Task: estimate the vdW-DF2 result for Ba2LaTaO6 (C2/m, No. 12) (-1% biaxial strain in the (001) plane).
Answer: volume per atom 17.2 Å^3/atom

Q: What does DFT-r2SCAN give for Tm6PuO12 (R-3)?
A: The volume per atom is 13.3 Å^3/atom.

Task: estimate the DFT-r2SCAN result for Sr3Pt2Zn (Pnma, No. 62).
Answer: volume per atom 27.9 Å^3/atom

Q: What does HSEsol give for SrMn2As2 (P-3m1, No. 164)?
A: The volume per atom is 23.1 Å^3/atom.

Task: estimate the DFT-r2SCAN result for SrMgGe3 (Cmcm, No. 63).
Answer: volume per atom 23.5 Å^3/atom

Q: What does r2SCAN+rVV10 give for Ta3Si (P42/n)?
A: The volume per atom is 16.7 Å^3/atom.

Q: What does DFT-PBEsol give for Fr2KInH2F4 (I4/mmm, No. 139)?
A: The volume per atom is 19.8 Å^3/atom.

Q: What does DFT-r2SCAN give for Sn5SSe2Te2 (R3m, No. 160)?
A: The volume per atom is 29.2 Å^3/atom.

Q: What does PET-OMat-S (machine-learned potential) give for CoRh (P-3m1, No. 164)?
A: The volume per atom is 12.7 Å^3/atom.

Q: What does DFT-PBEsol give for W2B (I4/mcm, No. 140)?
A: The volume per atom is 12.1 Å^3/atom.
When it is measured, the volume is 12.26 Å³/atom (diffraction).

Q: What does r2SCAN+rVV10 give for RbCeMnTe3 (Cmcm)?
A: The volume per atom is 36.3 Å^3/atom.

Task: estimate the DFT-r2SCAN result for FeRh4Ga5 (P4/mmm, No. 123).
Answer: volume per atom 13.4 Å^3/atom